Calculated properties

* WSe2 (space group C2/m): r2SCAN+rVV10 volume 21.5 Å³ per atom [experiment: WSe2 (P63/mmc): volume 20.15 Å³/atom (diffraction)]
* Y3Co2Sn4 (space group C2/m): DFT (r2SCAN) net magnetic moment 0.00 μB per atom
* TiBO3 (space group C2/c): r2SCAN+U density 3.73 g/cm³, energy above competing phases -44 meV/atom
* ordered CuGa0.5Al0.5S2 (space group I-42m), for T = 300 K: DFT (r2SCAN) frequency below which heat is carried in 100 nm grains (50%) 60 cm-1, frequency below which heat is carried in 100 nm grains (90%) 126 cm-1
* Sc3Ti (space group Imm2): DFT (r2SCAN) largest spin moment within a sphere 1.45 μB
* Ag2MgP2S6 (space group C2/c): r2SCAN+rVV10 mean on site force constant (Ag) 62 N/m, mean on site force constant (Mg) 79 N/m, mean on site force constant (P) 363 N/m, mean on site force constant (S) 158 N/m
* C12H14N2O2Se4 (space group P2_1/c), with the lattice vectors of C12H14N2O2S4: DSH+SOC calculated smallest direct gap 2.627 eV
* AgIn (space group P2_1/m): DFT (r2SCAN) elastic constant (C44) 25.3 GPa, elastic constant (C55) 6.9 GPa, elastic constant (C66) 18.4 GPa, elastic constant (C15) 3.1 GPa, elastic constant (C25) -3.2 GPa, elastic constant (C35) 3.1 GPa
* Ti2Au2C (space group R-3m): DFT (PBEsol) formation energy -0.61 eV per atom
* Fm-3m CaF2(110) on P213 RuSi(110): r2SCAN+rVV10 with HSE06 band edges valence offset (film less substrate) -5.35 eV, conduction offset (film less substrate) 3.45 eV
* CdHfO3 (space group R-3), with the lattice vectors of MgHfO3: DFT (PBEsol) (remark: without LO-TO splitting) highest zone-center phonon frequency 740 cm⁻¹
* In4As2NP (space group Cm): DFT (r2SCAN) density 5.627 g/cm³, mean distance to the nearest neighbour 2.392 Å, lattice constant a 15.07 Å, lattice constant b 4.087 Å, lattice constant c 7.069 Å, β of the conventional cell 117.6 °
* Cs4BeH6 (space group Cm): r2SCAN+rVV10 calculated band gap 3.37 eV
* CsNaTiO3 (space group Cmcm), V_{Na} center: DD-RSH-CAM (remark: further charges may be stable) transition level above valence band (0/-1) 2.13 eV, transition level below conduction band (0/-1) 5.07 eV
* vacancy-ordered double perovskite Rb2ZrCl6 (space group Fm-3m): r2SCAN + spin-orbit coupling r2SCAN gap with the coupling 3.91 eV
* LiS8 (space group P-1), at 3 GPa: SCAN+rVV10 volume 18.9 Å³ per atom
* amorphous Ga2O3-In2O3-ZnO (molar ratio 46.7:40.2:13.1): r2SCAN+rVV10 (remark: a learned potential made the glass; this method failed its lab check; its conductivities tend to be low) Allen-Feldman thermal conductivity at 300 K 0.785 W/(m K), thermal diffusivity at 300 K 0.310 mm²/s
* CeMnBr6 (space group P-31m): r2SCAN+U+rVV10 bulk over shear modulus 2.27, longitudinal sound speed 2.19 km/s, transverse sound speed 1.15 km/s, mean sound speed 1.29 km/s, Debye temperature 120 K, minimum lattice thermal conductivity 0.24 W/(m K)
* PdSi on c-BN(001): DFT (r2SCAN) interface energy 4.18 J/m²
* CdS2 (space group Pnnm), (001)-oriented surface: r2SCAN+rVV10 surface energy 0.58 J/m²
* AgBiP2S6 (space group P-1), conduction electrons: HSE06 + spin-orbit coupling highest power factor over relaxation time (300 K) 2.9 ×10¹⁰ W/(m K² s), highest power factor over relaxation time (600 K) 7.0 ×10¹⁰ W/(m K² s), highest power factor over relaxation time (900 K) 9.6 ×10¹⁰ W/(m K² s)
* K2LiScI5Br (space group Cm): DFT (r2SCAN) mean distance from Br to its 2 nearest neighbours 2.680 Å, mean distance from I to its 2 nearest neighbours 2.956 Å
* Gd(NH3)Br3 (space group P-1): r2SCAN+rVV10 largest spin moment within a sphere 6.91 μB
* Ca2CuAg (space group Amm2): DFT (r2SCAN) resistivity times mean free path along worst axis 18.1 ×10⁻¹⁶ Ω m²